Formula; Space group; Case; experimental value; Method; Remark; Result
Sc4GeC2As; P-6m2, #187; -; -; r2SCAN meta-GGA; -; "absorptive part of the interband relative permittivity at 0.5 eV 2.2; absorptive part of the interband relative permittivity at 0.75 eV 2.6; absorptive part of the interband relative permittivity at 1 eV 3.9; absorptive part of the interband relative permittivity at 1.25 eV 10; absorptive part of the interband relative permittivity at 1.5 eV 18; absorptive part of the interband relative permittivity at 2 eV 17"
YAuO2; R-3m, #166; -; -; DFT (PBEsol); -; CBM effective mass 0.38 m_e
Fe2B; Fddd, #70; -; Fe2B (I4/mcm): Debye temperature 620 K (polycrystal, 92.5% dense, from elastic constants, sing-around sound velocities); r2SCAN meta-GGA; metallic, and in good metals electrons carry most of the heat; "Pugh's ductility index (B/G) 1.75; longitudinal sound velocity vL 7.48 km/s; shear sound velocity 4.26 km/s; Debye-averaged speed of sound 4.73 km/s; Debye temperature θD 673 K; κ_min 2.0 W/m·K"
Ca2Ta2O7; C2/m, #12; holes; -; r2SCAN + SOC; -; "thermoelectric power (TEP) at 600 K with doping of 1e+18 per cubic centimetre 790 μV/K; thermoelectric power (TEP) at 600 K with doping of 1e+19 per cubic centimetre 592 μV/K; thermoelectric power (TEP) at 600 K with doping of 1e+20 per cubic centimetre 396 μV/K; thermoelectric power (TEP) at 600 K with doping of 1e+21 per cubic centimetre 214 μV/K"
Y4MgSe7; Cm, #8; -; -; r2SCAN + SOC; The undoped crystal's own electrons and holes change the coefficient by 10 μV/K or more up to 10¹⁸ per cm³ at 900 K, and the second set's often at heavier doping and lower temperature too. Those values hang on the gap, and on giving electrons and holes the same relaxation time. r2SCAN usually makes a gap too narrow. HSE06 gives these bands a gap of 1.31 eV; "intrinsic σ/τ along the most conductive axis at 600 K 0.00048 ×10¹⁸ per Ω m s; intrinsic σ/τ along the most conductive axis at 900 K 0.020 ×10¹⁸ per Ω m s; undoped electrical conductivity over relaxation time along the second principal axis at 600 K 0.00041 ×10¹⁸ per Ω m s; undoped electrical conductivity over relaxation time along the second principal axis at 900 K 0.014 ×10¹⁸ per Ω m s; electrical conductivity divided by relaxation time (undoped, third-best conducting axis, 600 K) 0.00030 ×10¹⁸ per Ω m s; electrical conductivity divided by relaxation time (undoped, third-best conducting axis, 900 K) 0.012 ×10¹⁸ per Ω m s"
Ta3V3Sn2; Pmm2, #25; -; -; r2SCAN meta-GGA; -; calculated band gap with SOC 0.00 eV
CuVTe2; P2_1/m, #11; -; -; r2SCAN meta-GGA; -; "Te 5p PDOS per atom integrated over occupied states 4.5; tellurium 5p band centre (filled states only, Fermi level at zero) -3.41 eV"
ordered Ba0.5Sr1.5Ge; Pmc2_1, #26; -; -; r2SCAN meta-GGA; -; "energy above the ground-state hull 4 meV/atom; atomisation energy per atom 3.18 eV per atom; calculated density 4.30 g/cc"
BeCrCm3S7; P6_3, #173; -; -; r2SCAN meta-GGA; -; average volume per atom 21 Å^3/atom
GaVO4; Pnc2, #30; -; -; r2SCAN meta-GGA; -; ΔEf -2.3 eV per atom
GeSb; Pmna, #53; -; -; r2SCAN meta-GGA; -; ΔEf 0.3 eV per atom
Cs2K3NaCl6; C2/m, #12; -; -; r2SCAN+rVV10; -; "mh* along b 11 m_e; hole effective mass at 18° from the c* axis 13 m_e; hole effective mass at 18 degrees from the crystallographic a direction 18 m_e"
URhIn; P-62m, #189; -; -; r2SCAN meta-GGA; -; DOS at EF with SOC 0.87 per eV per atom
MgV6Ge6; P6/mmm, #191; -; -; r2SCAN meta-GGA; -; bulk modulus 144 GPa
CuGaAlO4; P4_122, #91; temperature: 600 K; -; r2SCAN meta-GGA; -; "cubic anharmonic force as a percentage of the harmonic force at classical thermal displacements 21; four-phonon percentage of the total scattering rate of heat-carrying phonons 7; percentage contribution of tunneling to thermal conductivity 13"
Ba5YO6(11-1); C2/m, #12; -; -; r2SCAN meta-GGA; -; γ_surf 0.5 J m⁻²
NbRuSn; F-43m, #216; -; -; r2SCAN meta-GGA; -; average volume per atom 20 Å^3/atom
Mg5HgO6; P-3m1; -; -; HSE06 hybrid DFT; -; CBM effective mass 0.66 m_e
SrIn2Bi2; P63/mmc; -; -; r2SCAN+rVV10; -; "calculated density 6.87 g/cc; decomposition energy (negative if stable) -15 meV/atom; atomisation energy per atom 2.94 eV per atom; electronic density of states at the Fermi level N(EF) 0.03 per eV per atom"
SrMgGe; P4/nmm, #129; -; -; r2SCAN meta-GGA; -; "σ_abs/V for a small spherical nanoparticle in water at λ = 400–700 nm 9.2 μm²/μm³; σ_abs/V for a small spherical nanoparticle in water at λ = 700–1350 nm 1.2 μm²/μm³"
α-SnO; -; vacancy on the oxygen sublattice paired with a substitutional sodium impurity at the tin site (VO–NaSn); -; r2SCAN meta-GGA; -; "lowest energy found relative to the nearest-neighbour configuration for defects 4.24 Å apart in charge state +1 0.25 eV; lowest energy found relative to the nearest-neighbour configuration for defects 4.41 Å apart in charge state +1 -0.03 eV"
monoclinic Ga2O3; -; substitutional sulfur impurity at the oxygen site paired with a substitutional lithium impurity at the gallium site (SO–LiGa); -; r2SCAN meta-GGA; "Li_Ga–S_O(+6) may not be converged; Li_Ga–S_O(+4) has rearranged away from the named sites"; ε(6+/4+) − Ev -0.52 eV
AgGaP2Se6; P-31c, #163; hydrogen interstitial (H_{i}); -; r2SCAN+rVV10 with HSE06 band edges; -; "ε(+/-) − Ev 0.85 eV; Ec − ε(+/-) 0.51 eV"
Al2Se3; Cc, #9; selenium on the aluminum site (SeAl), 4a position with (x, y, z) = (0.03, 0.25, 0.5); -; r2SCAN+rVV10 with HSE06 band edges; -; "ZPL position for electron capture by a center of charge 0 1.93 eV; relaxation energy for electron capture in charge state 0 0.54 eV; avg. phonon energy (e⁻ capture at q = 0) 28 meV; S (Huang–Rhys, lower bound) for e⁻ capture at q = 0 19.0; classical electron capture barrier ΔEb (initial charge 0) 0.90 eV; luminescence band maximum for radiative capture of an electron by the defect with charge 0 1.39 eV"
Cu2(SO4)3; C2/c, #15; -; -; r2SCAN meta-GGA; -; CBM effective mass 3.00 m_e
MoCu2; P6/mmm, #191; -; -; MACE-MPA-0 (machine-learned potential); -; softest optical mode frequency at q = 0 (negative if unstable) 84.77 cm^-1
Rh(001) on YPO4(100) (zircon structure); -; -; -; r2SCAN+rVV10; this method failed a lab check: a work of adhesion's change between two substrates; "interfacial work of separation 1.00 J m⁻²; adhesion work (no more than twice the surface energy of the metal) 0.999 J m⁻²; contact angle 132 deg"
TiSn7O16; Immm, #71; substitutional nitrogen impurity at the oxygen site (NO), 8l Wyckoff site, x = 0, y = 0.19, z = 0.12, chemical potential limit most favouring the defect; -; r2SCAN with HSE06 band edges; further charges may be stable; E_form (EF at midgap) 2.83 eV
ZrNbAs; I4/mmm, #139; (001) plane strained biaxially by +1.6%; -; HSE06 hybrid DFT; -; softest optical mode frequency at q = 0 (negative if unstable) 113.7 cm^-1
C8H5NO6; C2/c, #15; -; -; r2SCAN+rVV10; -; ΔEf -0.4 eV per atom
CsSm2AgS4; Cmcm, #63; -; -; r2SCAN+rVV10; -; average volume per atom 26 Å^3/atom
α-CuNb2O6; -; -; -; r2SCAN shifted to the HSE06 gap; -; "refractive index at 589 nm at 18° to the c axis 2.14; refractive index n along [010] at λ = 589 nm 2.25; refractive index at 589 nm for light polarized at 20° to a 2.30"